Q: What does DFT (r2SCAN) give for PuScLi2Se4 (space group P2/m)?
A: The Sc-site Vzz is -0.62 ×10²¹ V/m², the Sc-site field-gradient asymmetry parameter is 0.80, the size of the Sc NMR quadrupolar coupling CQ is 3.32 MHz and the position of the highest-frequency peak in the scandium NQR spectrum is 0.663 MHz.

Task: estimate the DFT (r2SCAN) result for La5Ge5Si2 (space group C2/m).
Answer: lanthanum 5d occupation number per atom 2.1, centre of gravity of the occupied La 5d states with respect to the Fermi energy -2.24 eV, lanthanum 4f occupation number per atom 0.2, centre of gravity of the occupied La 4f states with respect to the Fermi energy -1.47 eV, germanium 4s occupation number per atom 1.4 and centre of gravity of the occupied Ge 4s states with respect to the Fermi energy -8.27 eV

Q: What does r2SCAN+U+rVV10 give for Al2MnBr2Cl6 (space group C2/m)?
A: The elastic constant C46 is -0.7 GPa.

Q: What does r2SCAN+rVV10 give for orthorhombic iron disilicide (010) on monoclinic yttrium orthosilicate (11-1)?
A: The separation work is 1.36 J/m2, the shortest nearest-neighbour distance across the interface is 1.71 Å and the potential step due to the interface dipole is 2.41 eV.

Task: estimate the r2SCAN+rVV10 result for Sn2ZnNa2S6 (space group Fdd2) (absolute temperature 300 K).
Answer: lattice thermal conductivity (kL) 0.58 W/m·K, isotopically pure lattice thermal conductivity 0.59 W/m·K, polycrystalline lattice thermal conductivity (100 nm grain size) 0.52 W/m·K, lattice contribution to the thermal diffusivity 0.39 mm²/s, CV/V 1.51 MJ/(m³ K) and anharmonic phonon line width in % of frequency (heat-capacity-weighted average) 5.9

Q: What does DFT (r2SCAN) give for CuV2Te2O10 (space group P-1)?
A: The K/μ is 1.44, the longitudinal sound velocity is 4.79 km/s, the shear wave velocity is 2.87 km/s, the vm is 3.18 km/s, the Debye temperature TD is 415 K and the minimum lattice contribution to the thermal conductivity is 1.1 W/m·K.

Task: estimate the DFT (r2SCAN) result for Ga4Pt3MnLa2 (space group P-4m2).
Answer: elastic constant C11 142 GPa, elastic constant C12 92.8 GPa, elastic constant C13 99.3 GPa, elastic constant C33 154 GPa, elastic constant C44 45.4 GPa and elastic constant C66 20.5 GPa

Task: estimate the DFT (r2SCAN) result for Al4CO4 (space group Cmc21).
Answer: shear modulus 73.1 GPa, Young's modulus (Y) 186 GPa, Poisson ratio 0.27, ρ 2.74 g/cm3, modulus of hydrostatic compression 134 GPa and universal elastic anisotropy index 0.27

Q: What does DFT (r2SCAN) give for AlIrTiMg (space group F-43m) (absolute temperature 600 K)?
A: The frequency below which phonons contribute 50% of κL in 100 nm grains is 84 cm⁻¹ and the frequency below which phonons contribute 90% of κL in 100 nm grains is 258 cm⁻¹.

Q: What does DFT (r2SCAN) give for MgS (space group F-43m)?
A: The average self-force constant of Mg is 113 N/m and the average self-force constant of S is 127 N/m.

Task: estimate the DFT (r2SCAN) result for RuCo2Mo (space group P4/mmm).
Answer: real part of the dielectric function at 633 nm -3.7 and imaginary relative permittivity (2nk) at 633 nm 48

Task: estimate the r2SCAN+rVV10 result for CdSb2 (space group Pna21).
Answer: elastic constant C44 24.6 GPa, elastic constant C55 16.7 GPa and elastic constant C66 16.7 GPa

Task: estimate the DFT (r2SCAN) result for MoZnN2 (space group P63/mmc) (absolute temperature 300 K).
Answer: single-grain lattice thermal conductivity κl (a axis, 100 nm grain) 16 W/m·K, intragranular κ_lat along the b axis (grain size 100 nm) 16 W/m·K and intragranular κ_lat along the c axis (grain size 100 nm) 4.2 W/m·K

Q: What does DFT (r2SCAN) give for PbNa4 (space group I4/m)?
A: The optical absorption per unit volume of a small spherical particle in water between 400 and 700 nm is 23 μm²/μm³ and the optical absorption per unit volume of a small spherical particle in water between 700 and 1350 nm is 5.3 μm²/μm³.

Q: What does AM05 give for tetragonal rutile vanadium dioxide?
A: The net spin moment is 0.33 μ_B/atom.

Q: What does DFT (PBEsol) give for AuAgY2Ca2Se2Te4 (space group Amm2)?
A: The volume per atom is 26.2 Å3/atom.

Task: estimate the r2SCAN+rVV10 result for PaPrBa2S6 (space group P21/c).
Answer: nearest-neighbour bond length d(Pa–S) 2.62 Å, nearest-neighbour bond length d(Pr–S) 2.81 Å and nearest-neighbour bond length d(Ba–S) 3.14 Å

Q: What does r2SCAN+U and HSE06 give for MoLaBa2O6 (space group C2/m)?
A: The highest LO frequency of the IR-active modes is 718 cm⁻¹.

Task: estimate the r2SCAN+rVV10 result for C24H32Cl4N8O2Pt (space group P-1).
Answer: m*_DOS (electrons) 17 m0, effective density of states in the conduction band at 300 K 1.7e+21 cm^-3, splitting between the lowest and second-lowest conduction bands 0.76 eV, hole DOS effective mass 16 m0, effective density of states in the valence band at 300 K 1.6e+21 cm^-3 and energy separation between the two highest valence bands 0.12 eV

Q: What does DFT (r2SCAN) give for Pd9Zr2Te (space group P4/mmm)?
A: The CIE 1976 lightness is 81, the colour parameter a* is -2, the CIELAB b* (+ yellow, − blue) is 0.00 and the C* is 2.

Task: estimate the r2SCAN with HSE06 band edges result for Al_Ge in GeSe2O6 (space group Pa-3).
Answer: FWHM at 300 K of the luminescence from electron capture by a centre of charge 0 0.68 eV

Task: estimate the DFT (r2SCAN) result for Pt7TiSi2 (space group I4/mmm).
Answer: real part of the dielectric function at 633 nm 6.2 and imaginary relative permittivity (2nk) at 633 nm 36

Task: estimate the r2SCAN+rVV10 result for arsenic trioxide (space group P21).
Answer: energy above the convex hull 8 meV per atom, atomisation energy per atom 4.23 eV per atom and ρ 4.14 g/cm3
As measured, As2O3 (phase not stated) has a cohesive energy of 4.16 eV per atom (heats of formation) and a density of 3860 kg/m³ (293 K).

Q: What does DFT (r2SCAN) give for Gd2Zr2O7 (space group Fd-3m)?
A: The root-mean-square displacement of Gd along one axis at 0 K is 0.037 Å, the root-mean-square displacement of Zr along one axis at 0 K is 0.033 Å and the root-mean-square displacement of O along one axis at 0 K is 0.058 Å.

Q: What does r2SCAN+rVV10 give for C5H4ClN3O2 (space group Pnma)?
A: The nearest-neighbour bond length d(H–N) is 1.01 Å, the nearest-neighbour bond length d(C–H) is 1.08 Å, the nearest-neighbour bond length d(O–N) is 1.23 Å, the nearest-neighbour bond length d(C–N) is 1.32 Å and the nearest-neighbour bond length d(C–Cl) is 1.73 Å.

Task: estimate the DFT (r2SCAN) result for Pd3YbB (space group Pm-3m).
Answer: volume per atom 15.6 Å3/atom
As measured, it has a volume of 13.66 Å³/atom (diffraction).

Q: What does DFT (r2SCAN) give for La2Pd4InGe3 (space group P-4m2)?
A: The E_f is -0.86 eV per atom.

Q: What does DFT (PBEsol) give for Ca2BaO3 (space group Immm)?
A: The direction-averaged hole mass mh (harmonic mean) is 0.876 m0, the modulus of rigidity (Hill average) is 37.28 GPa, the E_VRH is 97.78 GPa, the νH is 0.311 and the isotropic aggregate VP is 5.538 km/s.

Q: What does MS2 give for AgYMg2 (space group F-43m)?
A: The volume per atom is 22.0 Å3/atom.

Q: What does DFT (r2SCAN) give for tungsten disilicide deposited on silicon(100)?
A: The interfacial energy is 1.71 J/m2.

Q: What does DFT (r2SCAN) give for pyrochlore Ru2Hg2O7?
A: The antiferromagnetic ordering temperature is 40 K, the magnetic transition temperature (MFA) is 184 K, the Weiss temperature is -436 K, the total magnon bandwidth W_mag is 111 meV and the max. magnon speed is 34 km/s.
In experiments on Ru2Hg2O7 (Fd-3m), the Néel temperature is 107 K (pyrochlore, coincides with metal-insulator transition).

Task: estimate the hybrid DFT (HSE06) result for AgKPo (space group P4/nmm).
Answer: computed minimum direct band gap 0.79 eV, computed Eg^SOC 0.05 eV and computed lowest direct bandgap including spin-orbit interaction 0.05 eV